Heusler GaRu<sub>2</sub>Ta (Fm-3m, no. 225)
functional: DFT-PBEsol
density of states within about 0.2 eV of the Fermi level: 0.056 states/eV per atom
shear modulus (Hill average): 128.9 GPa
Young's modulus (Hill average): 332.8 GPa
elastic constant C11: 431.9 GPa
elastic constant C12: 182.7 GPa
elastic constant C44: 131.8 GPa

rock-salt magnesium selenide
functional: GW (G₀W₀@PBEsol)
calculated band gap: 2.87 eV
measured: MgSe (zinc blende, F-43m): band gap 4.05 eV (300 K)

ordered Ga<sub>0.5</sub>Al<sub>0.5</sub>N (P3m1, no. 156), +2% (11-20) biaxial strain
functional: PBE+D3
electron effective mass: 0.22 electron masses

Al<sub>3</sub>SbTe<sub>6</sub> (P31m, no. 157)
functional: r2SCAN+rVV10
density: 4.76 g/cm³
energy above competing phases: 53 meV/atom
cohesive energy: 3.28 eV/atom

NiPt (Pm-3m, no. 221)
functional: EAM (force field)
remark: doubtful: the cell is unstable against strain in DFT
bulk modulus: 207 GPa

Cl<sub>6</sub>FeSc (R3, no. 146), 2D form, thickness of 2 layers
functional: rev-vdW-DF2
cleavage energy: 0.21 J/m²

GaSi (F-43m, no. 216)
functional: DFT (r2SCAN)
formation energy: 0.32 eV per atom

SrSiS3 (Cmce), gap: G0W0
functional: the Bethe-Salpeter equation (on r2SCAN's bands)
binding energy of the lowest singlet exciton by the Bethe-Salpeter equation: 0.679 eV
height of the first bright exciton above the lowest singlet: 529 meV
separation of the lowest singlet from the first that isn't dark: 30 meV
height of the lowest singlet exciton above the lowest triplet: 148.0 meV

rock-salt CaTe (Fm-3m), at 0.5 GPa
functional: DFT (r2SCAN)
calculated smallest direct gap: 3.059 eV

BaCl<sub>8</sub>Na<sub>6</sub> (Fm-3m, no. 225)
functional: r2SCAN+rVV10
density: 2.52 g/cm³
cohesive energy: 3.53 eV/atom

fcc calcium
functional: DFT-PBEsol
density of states within about 0.4 eV of the Fermi level: 1.186 states/eV per atom
Drude plasma energy (mean over directions): 4.106 eV
resistivity times mean free path, ρλ (mean over directions): 11.81 10⁻¹⁶ Ω m²

Al<sub>2</sub>MoNbTi<sub>4</sub> (I4/mmm, no. 139)
functional: DFT (r2SCAN)
density: 5.55 g/cm³
cohesive energy: 5.04 eV/atom
states at Fermi level: 0.99 per eV per atom

tungsten ditelluride (Pnma, no. 62)
functional: r2SCAN+D4
exfoliation energy: 18.3 meV/Å²

CuKMgSe<sub>2</sub> (I-4m2, no. 119)
functional: DFT (r2SCAN)
formation energy: -1.10 eV per atom

Cr<sub>2</sub>NaO<sub>5</sub> (C2/c, no. 15)
functional: hybrid DFT (HSE06)
band gap by HSE06: 0.00 eV

sudburyite (palladium antimonide), +2% (0001) biaxial strain
functional: DFT (LDA)
volume: 20.4 Å³ per atom
measured: unstrained PdSb (P63/mmc): volume 20.10 Å³/atom (diffraction)

CdLi<sub>2</sub>S<sub>2</sub> (P-3m1, no. 164)
functional: perturbation theory for the dielectric response (r2SCAN)
electronic permittivity behind the polarons: 5.10

rhombohedral perovskite potassium niobate
functional: DFT (r2SCAN)
largest coupling of a longitudinal thickness vibration: 56.2 %
largest longitudinal piezoelectric stress coefficient: 7.37 C/m²
largest transverse coefficient e31,f of a clamped film: 14.80 C/m²
largest harvesting figure e31,f²/ε: 135.6 GPa
hydrostatic piezoelectric coefficient: 21.5 pC/N
least principal strain coefficient in a field along the polar axis: 5.3 pC/N

Ni<sub>2</sub>P<sub>3</sub>Si (P2<sub>1</sub>, no. 4)
functional: DFT (r2SCAN)
mismatch between the filled Ni d states and copper's: 0.24 eV

LaThZn2 (P4/mmm)
functional: DFT (r2SCAN)
density: 8.20 g/cm³
cohesive energy: 3.46 eV/atom
states at Fermi level: 0.923 per eV per atom

Ba<sub>4</sub>Bi<sub>2</sub>O (I4mm, no. 107)
functional: r2SCAN+rVV10
magnetic moment: 0.00 μB per atom

BaAu2Bi2 (P21/m)
functional: PBE, from the Fermi surface
mean plasma frequency: 3.47 eV

NaGe2 (P-3m1)
functional: PET-OMAD-S (machine-learned potential)
lowest optical phonon at the zone centre (negative if imaginary): 120.7 cm⁻¹

Co<sub>2</sub>O<sub>4</sub>Tc (Imm2, no. 44)
functional: r2SCAN+U
largest atomic moment: 2.56 μB
magnetisation: 0.00 T
lead of parallel spins over the best other order: -87.1 meV per magnetic atom

zinc-blende indium phosphide
functional: DFT-PBEsol
bulk modulus: 67 GPa
measured: bulk modulus 71.1 GPa (zincblende, 300 K, derived from measured elastic constants, ultrasonic wave velocity)

Au3Cd (I4/mmm)
functional: DFT (r2SCAN)
share of sunlight that a flat surface absorbs: 18 %
plasmonic quality −ε1/ε2 at 633 nm: 2.80
reflectance at 633 nm: 84 %
transmittance of daylight through a film 10 nm thick: 45 %
contrast of the reflectance between polarisations at 633 nm: 2 points
ratio of the second-greatest to the greatest of the three principal plasma energies: 1

ordered Sc<sub>0.25</sub>In<sub>0.25</sub>Al<sub>0.5</sub>N (P3m1, no. 156), -2.25% (11-20) biaxial strain
functional: DFT (LDA)
calculated smallest direct gap: 1.638 eV

BKO<sub>4</sub>Si (P31c, no. 159)
functional: hybrid DFT (HSE06)
calculated band gap: 7.27 eV

lithium aluminate (C2/c, no. 15), hydrogen interstitial (H<sub>i</sub>)
functional: DFT (r2SCAN)
binding energy of one added H atom: -3.69 eV
volume that one added H atom takes up: 15.6 Å³
change of the cell's net moment with one H atom added: 1 μB

RbBa2CrTe4Br (I4/mcm)
functional: DFT-PBE
largest atomic moment: 2.13 μB
magnetisation: 0.07 T
size of the spin polarisation at Fermi level: 100 %
lead of parallel spins over the best other order: 1 meV per magnetic atom

Co<sub>6</sub>FeMo<sub>6</sub> (R-3m, no. 166)
functional: DFT-PBE
largest spin moment on one atom: 2.170 μB

AgO (P4/mmm)
functional: DFT-PBE
formation energy: 0.18 eV per atom
measured: AgO (P21/c): formation enthalpy -12.15 kJ/mol (298 K)